compound  space group  case  method  average volume per atom [A^3/atom]  experimental value
EuIr2Si2  I4/mmm  -  PBE  17.2  volume 16.78 Å³/atom (diffraction)
TlFeS₂  No. 119  -  r2SCAN  22.7  TlFeS2 (C2/m): volume 23.69 Å³/atom (diffraction)
Tl₂CuNbSe₄  No. 70  -  r²SCAN+rVV10  27.6  -
RbCaHfF₇  No. 63  -  r2SCAN  16.2  -
Ag₂HgTeI₂  No. 44  NM calculation  HSE06+D3  33.9  -
La2Ni4GeP3  P4mm  -  r2SCAN  15.9  -
ScHfN2  P63/mmc  -  r2SCAN  11.4  -
La2CoNiGa  Imm2  -  r2SCAN  20.8  -
AcRh₂P₂  No. 139  -  r2SCAN  18.8  -
α-MgH₂  -  uniaxial strain ∥ [110]: +0.5%  AM05  10.2  unstrained MgH2 (P42/mnm): volume 10.27 Å³/atom (diffraction)
Tl₂Pb₂BeO₄  No. 5  -  r2SCAN  18.8  -
CaTaN2  Fd-3m  -  PBEsol  11.8  -